Calculated properties

| Compound | Symmetry | Method | Remark | Result | experiment |
|---|---|---|---|---|---|
| Cr2UO6 | P-31m | DFT (r2SCAN) | - | Néel temperature 113 K; magnetic ordering temperature in the mean-field approximation 255 K; Curie-Weiss temperature θ_CW -217 K; magnon band width 46 meV; fastest spin-wave speed 15 km/s; lowest spin-wave speed c_min 2.0 km/s | - |
| CaMnOS | Pnma | DFT (r2SCAN) | - | Néel temperature 252 K; magnetic ordering temperature in the mean-field approximation 628 K; Curie-Weiss temperature θ_CW -687 K; magnon band width 64 meV; fastest spin-wave speed 22 km/s | - |
| NaMoP2O7 | P21/c | r2SCAN+U | Some of its fitted couplings may be false, so none of these values can be relied on | Néel temperature 2.4 K; magnetic ordering temperature in the mean-field approximation 4.1 K; Curie-Weiss temperature θ_CW -3.1 K; magnon band width 0.91 meV; fastest spin-wave speed 0.29 km/s | - |
| La2Fe2Ga2C | C2/m | DFT (r2SCAN) | - | Néel temperature 657 K; magnetic ordering temperature in the mean-field approximation 1060 K; Curie-Weiss temperature θ_CW -957 K; magnon band width 316 meV; fastest spin-wave speed 120 km/s; lowest spin-wave speed c_min 79 km/s | - |
| SrFe2C2 | I4/mmm | DFT (r2SCAN) | The state that began with all its spins parallel has moments of quite other sizes, and lies 55 meV per spin above this order in r2SCAN, which is far less than in the model. So its spins don't follow the model, and none of these values can be relied on | Néel temperature 370 K; magnetic ordering temperature in the mean-field approximation 751 K; magnon band width 296 meV; fastest spin-wave speed 92 km/s; lowest spin-wave speed c_min 45 km/s | - |
| La2ZnCoO6 | R-3 | r2SCAN+U | - | Néel temperature 4.0 K; magnetic ordering temperature in the mean-field approximation 6.6 K; Curie-Weiss temperature θ_CW -18 K; magnon band width 6.3 meV; fastest spin-wave speed 4.2 km/s; lowest spin-wave speed c_min 1.2 km/s | - |
| CsCrP2Se5S2 | C2 | r2SCAN+rVV10 | - | Néel temperature 6.5 K; magnetic ordering temperature in the mean-field approximation 20 K; Curie-Weiss temperature θ_CW -28 K; magnon band width 4.1 meV; fastest spin-wave speed 3.1 km/s | - |
| tetratitanium heptaoxide | C2/m | r2SCAN+U | - | Néel temperature 16 K; magnetic ordering temperature in the mean-field approximation 29 K; Curie-Weiss temperature θ_CW -27 K; magnon band width 17 meV; fastest spin-wave speed 7.1 km/s; lowest spin-wave speed c_min 1.6 km/s | Ti4O7 (P-1): Curie-Weiss temperature = -28.84 K (single crystal, Curie-Weiss fit above the transition up to 500 K, with temperature-independent term, magnetic susceptibility) |
| YVO3 | Imma | r2SCAN+U | - | Néel temperature 153 K; magnetic ordering temperature in the mean-field approximation 217 K; Curie-Weiss temperature θ_CW 95 K; magnon band width 101 meV; fastest spin-wave speed 10 km/s | YVO3 (Pnma): highest magnon energy = 35 meV (roughly, at 5 K, by inelastic neutron scattering, on a powder); YVO3 (perovskite, Pnma): Néel temperature = 110 K |
| SrNi2(AsO4)2·2H2O | C2/m | r2SCAN+U | - | Néel temperature 7.5 K; magnetic ordering temperature in the mean-field approximation 13 K; Curie-Weiss temperature θ_CW 1.4 K; magnon band width 5.8 meV; fastest spin-wave speed 1.0 km/s; lowest spin-wave speed c_min 0.33 km/s | - |
| GdBiO3 | Cm | DFT (r2SCAN) | - | Néel temperature 1.8 K; magnetic ordering temperature in the mean-field approximation 2.8 K; Curie-Weiss temperature θ_CW -2.7 K; magnon band width 0.21 meV; fastest spin-wave speed 0.093 km/s; lowest spin-wave speed c_min 0.05 km/s | - |
| sodium manganese(III) oxide | Pmmn | DFT (r2SCAN) | - | Néel temperature 158 K; magnetic ordering temperature in the mean-field approximation 364 K; Curie-Weiss temperature θ_CW -411 K; magnon band width 52 meV | NaMnO2 (C2/m): Néel temperature = 45 K |